Simulation summary

ahrensite (iron orthosilicate) / r2SCAN+U (remark: the magnetic order is undecided) / μ0M 0.66 T
hausmannite (manganese(II,III) oxide) / r2SCAN+U / μ0M 0.00 T / energy of the lowest non-ferromagnetic order relative to the ferromagnetic state -44 meV per magnetic atom [measured: saturation magnetisation = 0.274 T (body-centred tetragonal, 0 K)]
FeF4 (P21/c) / r2SCAN+U / μ0M 0.00 T / energy of the lowest non-ferromagnetic order relative to the ferromagnetic state -14.8 meV per magnetic atom
Co4Cr16O39 (Pmm2) / r2SCAN+U (remark: the magnetic order is undecided) / μ0M 0.54 T / energy of the lowest non-ferromagnetic order relative to the ferromagnetic state -8 meV per magnetic atom
LiCu2O3 (Immm) / r2SCAN / μ0M 0.00 T / abs((N_↑ − N_↓)/(N_↑ + N_↓)) at EF 0.0 %
KURuO6 (#216) / r2SCAN / μ0M 0.00 T / energy of the lowest non-ferromagnetic order relative to the ferromagnetic state -92.1 meV per magnetic atom
nickel oxide (#166) / r2SCAN+U / μ0M 0.00 T / energy of the lowest non-ferromagnetic order relative to the ferromagnetic state -105 meV per magnetic atom
Sr2ScOsO6 (#2) / r2SCAN / μ0M 0.00 T / energy of the lowest non-ferromagnetic order relative to the ferromagnetic state -86 meV per magnetic atom
VBrCl2 (C2/m) / r2SCAN+U (remark: the magnetic order is undecided) / μ0M 0.23 T / energy of the lowest non-ferromagnetic order relative to the ferromagnetic state 0.0 meV per magnetic atom
K2CrTcO6 (#225) / r2SCAN+U / μ0M 0.00 T
NiTcO3 (#163) / r2SCAN+U / μ0M 0.00 T / energy of the lowest non-ferromagnetic order relative to the ferromagnetic state -185 meV per magnetic atom
delafossite cuprous ferrite (#166) / r2SCAN+U / μ0M 0.00 T / energy of the lowest non-ferromagnetic order relative to the ferromagnetic state -10 meV per magnetic atom [measured: saturation moment per atom = 1.25 μB (delafossite, rhombohedral, powder, in a saturating field, 8 K, pulsed-field magnetization)]
Zn4MnTe5 (#82) / r2SCAN+rVV10 / μ0M 0.00 T / energy of the lowest non-ferromagnetic order relative to the ferromagnetic state -5 meV per magnetic atom
Ra2NbMoO6 (#225) / HSE06 / μ0M 0.00 T
CoMnFe2O6 (#146) / r2SCAN+U / μ0M 0.47 T / energy of the lowest non-ferromagnetic order relative to the ferromagnetic state -79 meV per magnetic atom
cubic cobalt(II) oxide (#225) / r2SCAN+U / μ0M 0.00 T / energy of the lowest non-ferromagnetic order relative to the ferromagnetic state -69 meV per magnetic atom
CuFe2O4 (Cm) / r2SCAN / μ0M 0.48 T / energy of the lowest non-ferromagnetic order relative to the ferromagnetic state -187.6 meV per magnetic atom [measured: CuFe2O4 (tetragonal spinel, I41/amd): saturation magnetisation = 0.17 T]
Ca2NbMoO6 (#14) / r2SCAN / μ0M 0.00 T / energy of the lowest non-ferromagnetic order relative to the ferromagnetic state -67.6 meV per magnetic atom